crystal & symmetry & method & vibrational entropy (50 K) [J/(mol K)] & vibrational entropy (100 K) [J/(mol K)] & vibrational entropy (200 K) [J/(mol K)] & vibrational entropy (298 K) [J/(mol K)] & vibrational entropy (600 K) [J/(mol K)] & vibrational entropy (1000 K) [J/(mol K)] & experiment \\
\hline
In2S3 (indium sulphide) & R-3c, rhombohedral & r2SCAN & 18.5 & 54.0 & 116.5 & 160.5 & 244.0 & 306.5 & In2S3 (I41/amd): standard entropy 163.6 J/(mol K) (298.15 K, evaluated compilation) \\
CrMoO3 & R-3, rhombohedral & r2SCAN+U & 2.5 & 13.5 & 45.5 & 78.0 & 151.0 & 211.5 & - \\
Zn3MnFe8O16 & P-4m2, tetragonal & r2SCAN+U & 20 & 101 & 314 & 510 & 932 & 1277 & - \\
BiInS3 & P21/m, monoclinic & r2SCAN+rVV10 & 28.0 & 68.0 & 134.0 & 179.0 & 263.0 & 326.0 & - \\